compound & symmetry & theory & remark & result & measured \\
\hline
LiPdF3 & Immm & HSE & - & calculated direct band gap 2.27 eV; calculated E_gap with SO coupling 1.98 eV & - \\
VMoTe₄ & P6̄m2 & HSE & - & calculated direct band gap 0.62 eV; calculated E_gap with SO coupling 0.43 eV & - \\
Ba2Cd2Sb3 & C2/m & HSE & - & calculated direct band gap 0.53 eV; calculated E_gap with SO coupling 0.42 eV; calculated minimum direct band gap with spin-orbit coupling 0.47 eV & - \\
PrMoO₄Cl & P2₁/c & HSE & 4f levels left out & calculated direct band gap 4.04 eV & - \\
CrPaTe₄ & C2/m & HSE & - & calculated direct band gap 1.36 eV & - \\
K₅Pa₃Te₈ & R3̄m & r²SCAN+rVV10 & - & calculated direct band gap 0.27 eV; calculated E_gap with SO coupling 0.24 eV & - \\
Ga₂GeO₅ & P1̄ & HSE & - & calculated direct band gap 4.70 eV & - \\
Ba₃NpHf₂O₉ & P3̄m1 & r²SCAN & - & calculated direct band gap 1.75 eV & - \\
CuInSeS & I2₁2₁2₁ & HSE & - & calculated direct band gap 0.98 eV; calculated E_gap with SO coupling 0.94 eV; calculated minimum direct band gap with spin-orbit coupling 0.94 eV & CuInSeS (I-42d): band gap = 1.25 eV (powder, diffuse reflectance); CuInSeS (alloy, I-42d): band gap = 1.2 eV \\
ZnSnSe₂ & Pna2₁ & r²SCAN+rVV10 & - & calculated direct band gap 1.65 eV & - \\
BiNiO2F & Cc & HSE & - & calculated direct band gap 3.57 eV & - \\
AmGe₂VO₇ & C2 & HSE & - & calculated direct band gap 2.91 eV & - \\